Computed values

r2SCAN meta-GGA predicts that NaSi₃As₃ in Cmc2₁, No. 36 has an ε_elec from r2SCAN of 8.37.

r²SCAN+rVV10 gives CaSb₂Te₄ in R3̄m, No. 166 an elastic stiffness constant C11 of 71.5 GPa, an elastic stiffness constant C12 of 19.6 GPa, an elastic stiffness constant C13 of 20.2 GPa, an elastic stiffness constant C33 of 38.4 GPa, an elastic stiffness constant C44 of 22.2 GPa and an elastic stiffness constant C14 of 10.4 GPa.

r²SCAN+rVV10 gives C₆H₆BIO₂ in P1̄, No. 2 an E_hull of 198 meV per atom, a cohesive energy of 5.02 eV per atom, a volumetric mass density of 2.22 g/cc and a SOC-corrected formation energy of -0.411 eV per atom.

HSE06 hybrid DFT predicts that fluorite-type radium fluoride has a cell length a of 6.400 Å, a volumetric mass density of 6.689 g/cc, a mean nearest-neighbor separation of 2.771 Å and a minimum interatomic distance of 2.771 Å. In experiments on it, a = 6.368 Å (fluorite type) and the density is 6.75 g/cm³ (C1).

r2SCAN meta-GGA predicts that Nb₂Cu₃O₈ in P1̄, No. 2 (absolute temperature 300 K) has a lattice thermal conductivity along the a axis of 3.9 W/mK, a κ_lat (b axis) of 2.9 W/mK and a κL,c of 4.0 W/mK. In experiments on it, the thermal conductivity is 6.1 W/(m K) (polycrystal, 95% dense, 295 K, xenon flash).

r2SCAN meta-GGA gives Cu₄IrLa in Cmmm, No. 65 an absorptive part of the interband relative permittivity at 0.5 eV of 53, an absorptive part of the interband relative permittivity at 0.75 eV of 62, an absorptive part of the interband relative permittivity at 1 eV of 26, an absorptive part of the interband relative permittivity at 1.25 eV of 22, an absorptive part of the interband relative permittivity at 1.5 eV of 31 and an absorptive part of the interband relative permittivity at 2 eV of 30.

r2SCAN meta-GGA predicts that VNbO₅ in Cm, No. 8 has a cell volume per atom of 13.1 Å3/atom.

HISS gives β-silicon carbide (+4.5% isotropic strain within the (111) plane) a computed smallest direct gap of 5.932 eV. Experimentally, unstrained SiC (cubic, F-43m) has a smallest direct gap of 6.0 eV (300 K).

r²SCAN+rVV10 gives the 119Sn nuclear gamma resonance (NGR) spectrum of SnBa₆Te₃I₂ in C2/m, No. 12 a δIS (Sn, rel. to CaSnO₃ or SnO₂) of 1.97 mm/s, a quadrupole splitting (QS) at the Sn site of 0.23 mm/s, an electric field gradient Vzz at Sn of -2.75 ×10²¹ V/m² and an EFG asymmetry parameter η at the Sn site of 0.24.

r2SCAN meta-GGA gives GdNi2Ga in Pmma a cell volume per atom of 16.3 Å3/atom.

r²SCAN + spin-orbit coupling predicts that electrons in HgCdS2 in Pmn21 (remark: The undoped crystal's own electrons and holes change the coefficient by 10 μV/K or more up to 10¹⁸ per cm³ at 900 K, and the second set's often at heavier doping and lower temperature too. Those values hang on the gap, and on giving electrons and holes the same relaxation time. r2SCAN usually makes a gap too narrow. HSE06 gives these bands a gap of 1.25 eV) has a 900 K Seebeck coefficient when doped to 1e+18 carriers per cubic centimeter of -312 uV/K, a 900 K Seebeck coefficient when doped to 1e+19 carriers per cubic centimeter of -171 uV/K and a 900 K Seebeck coefficient when doped to 1e+20 carriers per cubic centimeter of -64 uV/K.

r2SCAN meta-GGA predicts that K2Be3SiAs4 in C222 has a density of states effective mass for electrons of 1.0 m₀, a Nc at 300 K of 2.7e+19 cm⁻³, a spacing of the two lowest CBs of 0.12 eV, an effective hole mass of 0.40 m₀, a hole DOS effective mass of 3.1 m₀ and a valence band effective density of states Nv at 300 K of 1.4e+20 cm⁻³.

r2SCAN meta-GGA predicts that Al₃Pd₃Mg in R3̄m, No. 166 has a volume-normalised absorption cross-section of a small spherical particle in water over 400–700 nm of 34 μm²/μm³ and a volume-normalised absorption cross-section of a small spherical particle in water over 700–1350 nm of 2.6 μm²/μm³.

r2SCAN meta-GGA gives SnCoSc in P6̄2m, No. 189 a DOS at the Fermi level of 0.40 per eV per atom.

HSE06 hybrid DFT predicts that Al₃RhCu₂ in P4/mmm, No. 123 (lattice fixed to that of Ru₂RhAl₃) has a density of electronic states g(E) within roughly 0.2 eV on either side of the Fermi level of 0.238 states/eV per atom.

HSE06 hybrid DFT predicts that CuCs₂BrCl₆ in I4/mmm, No. 139 (sheared by +4.5% between the [001] and [100] axes) has a mean nearest-neighbor separation of 2.537 Å, a min. Cs–1NN distance of 3.706 Å and a largest Cs–ligand distance in the first coordination shell of 4.069 Å.

r²SCAN+rVV10 predicts that Ag2ScInSe4 in I-4 has a mean vibrational wavenumber of the Ag sublattice of 71 cm⁻¹, a mean vibrational wavenumber of the Sc sublattice of 224 cm⁻¹, a mean vibrational wavenumber of the In sublattice of 121 cm⁻¹ and a mean vibrational wavenumber of the Se sublattice of 141 cm⁻¹.

r2SCAN meta-GGA gives Sn₃La₅Ca in P6₃/mcm, No. 193 a Bader partial charge averaged over Ca sites of 1.19 e, a Bader partial charge averaged over La sites of 0.96 e and a Bader partial charge averaged over Sn sites of -1.99 e.

r²SCAN+U gives Nb₂MnMg₂O₈ in C2/c, No. 15 (absolute temperature 600 K) a median mean free path of heat-carrying phonons of 10 nm, a v_median of heat-carrying phonons of 3.1 km s⁻¹ and a median lifetime of heat-carrying phonons of 2.9 ps.

derived from r²SCAN and from the RPA on formation and cohesion (on r²SCAN's orbitals) gives Ir₂Y₂Si in C2/c, No. 15 an absolute difference between the RPA and DFT formation energies of 0.05 eV per atom.

r2SCAN meta-GGA gives PbV₂ in I4/mmm, No. 139 (lattice fixed to that of Ta₂Pb) a minimum optical phonon frequency ω_min at the Γ point (imaginary modes negative) of 73.15 cm⁻¹.

PET-OMat-S (machine-learned potential) predicts that Pt₃TiSe₆Te₂ in P3m1, No. 156 (remark: doubtful: it includes the strain energy of another functional's geometry) has a formation energy from the elements of -0.54 eV per atom.

r2SCAN meta-GGA gives AlCaPO in Pmc2₁, No. 26 (remark: signs depend on the cell's orientation) a NLO coefficient d33 of -3.07 pm/V, a NLO coefficient d32 of 1.51 pm/V and a NLO coefficient d31 of 1.13 pm/V.

WC gives NiPtTa₄(1 0 1) in P4/mcc, No. 124 (thickness t = 5.9 Å) a work function Φ of 3.94 eV.